{"formula": "NaCu2HgCl6", "sg": "C2/c", "xc": "r2SCAN+U+rVV10", "energy above hull (E_hull) [meV atom⁻¹]": 50, "electronic DOS g(EF) [per eV per atom]": 0.23, "bare linear specific-heat coefficient γb [mJ/(mol K²)]": 5.4, "ρ_calc [g/cm3]": 3.97, "formation energy per atom including spin-orbit coupling [eV per atom]": -0.964}
{"formula": "Ca2Zn2Sn", "sg": "Cmmm, orthorhombic", "xc": "r2SCAN meta-GGA", "energy above hull (E_hull) [meV atom⁻¹]": 65, "E_coh [eV per atom]": 2.54, "electronic DOS g(EF) [per eV per atom]": 0.38, "bare linear specific-heat coefficient γb [mJ/(mol K²)]": 4.45, "ρ_calc [g/cm3]": 4.64, "formation energy per atom including spin-orbit coupling [eV per atom]": -0.465}
{"formula": "TiSe2", "sg": "R-3m, rhombohedral", "case": "nanosheet, thickness 1 layer", "xc": "PBEsol+DMFT", "electronic specific heat coefficient [mJ/(mol K²)]": 2.580}
{"formula": "amorphous Ti-doped SiO2 (9 cation % Ti)", "xc": "r2SCAN+rVV10", "remark": "a learned potential made the glass", "vibrational entropy (300 K) [k_B per atom]": 1.73, "E_ZPE [meV atom⁻¹]": 102}
{"formula": "ThCoGa4", "sg": "Cmcm", "xc": "r2SCAN meta-GGA", "energy above hull (E_hull) [meV atom⁻¹]": 9, "E_coh [eV per atom]": 4.13, "electronic DOS g(EF) [per eV per atom]": 0.40, "bare linear specific-heat coefficient γb [mJ/(mol K²)]": 5.70, "ρ_calc [g/cm3]": 8.94, "formation energy per atom including spin-orbit coupling [eV per atom]": -0.464}
{"formula": "SrPt2GaGe", "sg": "P4/nmm", "xc": "r2SCAN meta-GGA", "energy above hull (E_hull) [meV atom⁻¹]": 0.0, "E_coh [eV per atom]": 4.87, "electronic DOS g(EF) [per eV per atom]": 0.54, "bare linear specific-heat coefficient γb [mJ/(mol K²)]": 6.35, "ρ_calc [g/cm3]": 10.45, "formation energy per atom including spin-orbit coupling [eV per atom]": -0.873}
{"formula": "CaRuC", "sg": "P4/nmm", "case": "at 1.5 GPa", "xc": "PBEsol+DMFT", "electronic specific heat coefficient [mJ/(mol K²)]": 3.666}
{"formula": "Sr2MnS3", "sg": "Pnma, orthorhombic", "xc": "r2SCAN meta-GGA", "constant-volume heat capacity at 50 K [J/(mol K)]": 42.6, "constant-volume heat capacity at 100 K [J/(mol K)]": 92.4, "constant-volume heat capacity at 200 K [J/(mol K)]": 129.6, "constant-volume heat capacity at 298 K [J/(mol K)]": 139.8, "constant-volume heat capacity at 600 K [J/(mol K)]": 147.0, "constant-volume heat capacity at 1000 K [J/(mol K)]": 148.8}
{"formula": "RbSO2F", "sg": "P21/m, monoclinic", "xc": "r2SCAN meta-GGA", "constant-volume heat capacity at 50 K [J/(mol K)]": 45.5, "constant-volume heat capacity at 100 K [J/(mol K)]": 68.0, "constant-volume heat capacity at 200 K [J/(mol K)]": 87.5, "constant-volume heat capacity at 298 K [J/(mol K)]": 98.5, "constant-volume heat capacity at 600 K [J/(mol K)]": 114.0, "constant-volume heat capacity at 1000 K [J/(mol K)]": 120.0}
{"formula": "V2O5", "sg": "Pnma, orthorhombic", "xc": "r2SCAN+rVV10", "constant-volume heat capacity at 50 K [J/(mol K)]": 29.4, "constant-volume heat capacity at 100 K [J/(mol K)]": 60.9, "constant-volume heat capacity at 200 K [J/(mol K)]": 100.1, "constant-volume heat capacity at 298 K [J/(mol K)]": 123.2, "constant-volume heat capacity at 600 K [J/(mol K)]": 155.4, "constant-volume heat capacity at 1000 K [J/(mol K)]": 166.6, "experimental value": "V2O5 (Pmmn): heat capacity = 127.7 J/(mol K) (298.15 K, evaluated compilation)"}
{"formula": "Sc3FeGa3Ge2", "sg": "P-62m", "xc": "PBEsol+DMFT", "electronic specific heat coefficient [mJ/(mol K²)]": 9.324}
{"formula": "FrAuSiS3", "sg": "C2/m, monoclinic", "xc": "r2SCAN+rVV10", "vibrational contribution to the entropy at 50 K [J/(mol K)]": 52.2, "vibrational contribution to the entropy at 100 K [J/(mol K)]": 102.0, "vibrational contribution to the entropy at 200 K [J/(mol K)]": 172.2, "vibrational contribution to the entropy at 298 K [J/(mol K)]": 222.0, "vibrational contribution to the entropy at 600 K [J/(mol K)]": 319.2, "vibrational contribution to the entropy at 1000 K [J/(mol K)]": 394.2}
{"formula": "BaMg4Pd2", "sg": "P42/mnm, tetragonal", "xc": "r2SCAN meta-GGA", "energy above hull (E_hull) [meV atom⁻¹]": 10, "E_coh [eV per atom]": 2.90, "electronic DOS g(EF) [per eV per atom]": 0.40, "bare linear specific-heat coefficient γb [mJ/(mol K²)]": 6.58, "ρ_calc [g/cm3]": 4.65}
{"formula": "PdCuZn2", "sg": "P4/mmm, tetragonal", "xc": "r2SCAN meta-GGA", "energy above hull (E_hull) [meV atom⁻¹]": 15, "E_coh [eV per atom]": 3.07, "electronic DOS g(EF) [per eV per atom]": 0.34, "bare linear specific-heat coefficient γb [mJ/(mol K²)]": 3.24, "ρ_calc [g/cm3]": 9.40}
{"formula": "Gd2SCl4", "sg": "C2/c", "xc": "r2SCAN meta-GGA", "constant-volume heat capacity at 50 K [J/(mol K)]": 57.4, "constant-volume heat capacity at 100 K [J/(mol K)]": 114.8, "constant-volume heat capacity at 200 K [J/(mol K)]": 154.0, "constant-volume heat capacity at 298 K [J/(mol K)]": 164.5, "constant-volume heat capacity at 600 K [J/(mol K)]": 172.2, "constant-volume heat capacity at 1000 K [J/(mol K)]": 173.6}
{"formula": "Eu2Br5", "sg": "P21/m, monoclinic", "xc": "r2SCAN+rVV10", "energy above hull (E_hull) [meV atom⁻¹]": 0.0, "E_coh [eV per atom]": 3.87, "electronic DOS g(EF) [per eV per atom]": 1.41, "bare linear specific-heat coefficient γb [mJ/(mol K²)]": 23.31, "ρ_calc [g/cm3]": 5.32}
{"formula": "HfZrTiNi2Pd2As4", "sg": "Pm, monoclinic", "xc": "r2SCAN meta-GGA", "energy above hull (E_hull) [meV atom⁻¹]": 21, "E_coh [eV per atom]": 4.98, "electronic DOS g(EF) [per eV per atom]": 0.11, "bare linear specific-heat coefficient γb [mJ/(mol K²)]": 2.9, "ρ_calc [g/cm3]": 8.62, "formation energy per atom including spin-orbit coupling [eV per atom]": -0.820}
{"formula": "spiroffite-type Co2Te3O8", "xc": "a learned potential, harmonic, at constant volume, without any electrons' part, on a structure that the potential relaxed and DFT didn't", "harmonic phonon heat capacity at 298 K calculated with a machine-learned potential [J/(mol K)]": 250}
{"formula": "MnAuTe2", "sg": "R-3m", "xc": "r2SCAN+rVV10", "energy above hull (E_hull) [meV atom⁻¹]": 116, "E_coh [eV per atom]": 3.28, "electronic DOS g(EF) [per eV per atom]": 0.24, "bare linear specific-heat coefficient γb [mJ/(mol K²)]": 2.28, "ρ_calc [g/cm3]": 7.43, "formation energy per atom including spin-orbit coupling [eV per atom]": -0.190}
{"formula": "Sc3GaB4", "sg": "Pmmm, orthorhombic", "xc": "r2SCAN meta-GGA", "energy above hull (E_hull) [meV atom⁻¹]": 65, "E_coh [eV per atom]": 5.74, "electronic DOS g(EF) [per eV per atom]": 0.28, "bare linear specific-heat coefficient γb [mJ/(mol K²)]": 5.20, "ρ_calc [g/cm3]": 4.27}
{"formula": "SrGa2Al2", "sg": "I4/mmm, tetragonal", "xc": "r2SCAN meta-GGA", "energy above hull (E_hull) [meV atom⁻¹]": 68, "E_coh [eV per atom]": 3.30, "electronic DOS g(EF) [per eV per atom]": 0.22, "bare linear specific-heat coefficient γb [mJ/(mol K²)]": 2.60, "ρ_calc [g/cm3]": 4.29}
{"formula": "Ca3La4", "sg": "I4/mmm, tetragonal", "xc": "r2SCAN meta-GGA", "energy above hull (E_hull) [meV atom⁻¹]": 17, "E_coh [eV per atom]": 3.12, "electronic DOS g(EF) [per eV per atom]": 1.04, "bare linear specific-heat coefficient γb [mJ/(mol K²)]": 17.15, "ρ_calc [g/cm3]": 3.95}
{"formula": "La6FeSn2", "sg": "P-62m, hexagonal", "xc": "r2SCAN meta-GGA", "energy above hull (E_hull) [meV atom⁻¹]": 27, "E_coh [eV per atom]": 4.33, "electronic DOS g(EF) [per eV per atom]": 0.63, "bare linear specific-heat coefficient γb [mJ/(mol K²)]": 13.32, "ρ_calc [g/cm3]": 6.54, "formation energy per atom including spin-orbit coupling [eV per atom]": -0.469}
{"formula": "Ni2GaGe2", "sg": "Pmmn, orthorhombic", "xc": "r2SCAN meta-GGA", "energy above hull (E_hull) [meV atom⁻¹]": 100, "E_coh [eV per atom]": 4.16, "electronic DOS g(EF) [per eV per atom]": 0.29, "bare linear specific-heat coefficient γb [mJ/(mol K²)]": 3.45, "ρ_calc [g/cm3]": 7.93}